Computed values

| Formula | Space group | Case | Method | Result | observed |
|---|---|---|---|---|---|
| CaThNb2O8 | C2 | - | r2SCAN | volume 13.0 Å³/atom | - |
| ordered SnTe0.5Se0.5 | P4/mmm, No. 123 | - | PET-OMAD-S (machine-learned potential) | volume 28.8 Å³/atom | - |
| Li2GeO3 | Cmc21, No. 36 | - | r2SCAN | volume 10.6 Å³/atom | volume = 10.66 Å³/atom (diffraction) |
| KIF4 | I4/mcm, No. 140 | - | r2SCAN | density 3.52 g/cm³; energy above competing phases -2 meV/atom; cohesive energy 2.98 eV/atom | - |
| B2 PdAl | - | - | PBE | net moment 0.00 μB/atom | - |
| CsCl-type HfRu | - | - | r2SCAN | density 13.82 g/cm³; energy above competing phases -295 meV/atom; cohesive energy 7.24 eV/atom; states at Fermi level 0.17 per eV per atom | - |
| rock-salt NaCl | Fm-3m | - | PBEsol | Poisson's ratio (Hill average) 0.259; longitudinal speed of sound in a polycrystal 4.627 km/s; transverse speed of sound in a polycrystal 2.641 km/s; elastic Debye temperature 312.3 K | Poisson's ratio = 0.26 (single crystal, 300 K, isotropic average of handbook single-crystal elastic constants), longitudinal speed of sound = 4.51 km/s (halite), transverse speed of sound = 2.603 km/s (rock salt, 295 K, Hill average of measured single-crystal constants, ultrasonic pulse), Debye temperature = 322 K (from elastic constants at 0 K) |
| Cs2PO3 | C2/m, No. 12 | - | r2SCAN | static permittivity 7.2 | - |
| NbC | P63/mmc, No. 194 | - | PET-OMAD-S (machine-learned potential) | volume 10.9 Å³/atom | NbC (Fm-3m): volume = 11.16 Å³/atom (diffraction) |
| OsO2 | P42/mnm, No. 136 | - | PBE | volume 10.8 Å³/atom | volume = 10.75 Å³/atom (diffraction) |
| Ba2Cu2I | P-6m2, No. 187 | - | r2SCAN | net moment 0.00 μB/atom | - |
| Mg2OsH6 | Fm-3m, No. 225 | - | r2SCAN | density 5.55 g/cm³; energy above competing phases -122 meV/atom; cohesive energy 3.24 eV/atom | - |
| LaAlSi | P-6m2, No. 187 | - | r2SCAN | volume 23.1 Å³/atom | - |
| MoRu2Al | Fm-3m | - | r2SCAN | elastic Debye temperature 441.7 K | - |
| Sm3WO6(BO3) | P63, No. 173 | - | r2SCAN | electronic permittivity 4.14; lowest optical vibration at Γ 90 cm⁻¹; highest vibration at Γ, with the longitudinal shift 1365 cm⁻¹; mean frequency of the polar vibrations 211 cm⁻¹ | - |
| LuCoB2 | Pnma, No. 62 | - | r2SCAN | energy of formation -0.57 eV/atom | - |
| Ta3O7F | Cmm2, No. 35 | - | r2SCAN | electronic permittivity 5.01 | - |
| Li3Au | Fm-3m | - | PBE | volume 15.4 Å³/atom | volume = 15.64 Å³/atom (diffraction) |
| KO3Br | R3m, No. 160 | at a pressure of 1.5 GPa | r2SCAN | calculated smallest direct gap 3.852 eV | - |
| Cs2Nb3ReO12 | Cm | no spin | r2SCAN | density 5.35 g/cm³; cohesive energy 6.04 eV/atom | - |
| CsAg2Sb2 | I4/mmm, No. 139 | - | r2SCAN | energy of formation -0.21 eV/atom | - |
| VWN2 | Imm2, No. 44 | - | r2SCAN | volume 9.4 Å³/atom | - |
| MgZr2Nb | Fm-3m | - | PBE | shear modulus 24 GPa; Young's modulus 67 GPa | - |
| zinc-blende GaAs | F-43m | +2.4% biaxial strain in the (001) plane | GFN1-xTB (tight binding) | volume 24.6 Å³/atom | unstrained GaAs (F-43m): volume = 22.59 Å³/atom (diffraction) |
| TiAgAl2 | P3m1, No. 156 | - | optB88-vdW | density of states within about 0.2 eV of the Fermi level 0.948 states/eV per atom; mean Fermi velocity 2.313 10⁵ m/s | - |
| MnRhH3 | R-3c, No. 167 | - | r2SCAN | density 6.68 g/cm³; energy above competing phases 13 meV/atom; cohesive energy 3.29 eV/atom; states at Fermi level 0.22 per eV per atom | - |
| LaVO4 | P21/c, No. 14 | - | DD-r²SCANH with spin-orbit coupling | calculated band gap 6.08 eV | band gap = 3.5 eV (monoclinic monazite, powder) |
| Si2P6O3F2 | P2, No. 3 | - | r²SCAN+rVV10 | volume 20.3 Å³/atom | - |
| ThCo2Si2 | I4/mmm | - | PBE | largest atomic moment 0.55 μB; magnetisation 0.16 T; size of the spin polarisation at Fermi level 33 %; lead of parallel spins over the best other order 9 meV per magnetic atom | - |
| ordered Ta0.5Nb0.5N | P-6m2, No. 187 | - | PBEsol | bulk modulus 350 GPa | - |
| BiCl | C2/m, No. 12 | - | r²SCAN+D4 | calculated least direct gap 0.89 eV | - |
| VIrPt2 | P4/mmm | no spin | r2SCAN | density 18.33 g/cm³; cohesive energy 6.21 eV/atom; states at Fermi level 1.359 per eV per atom | - |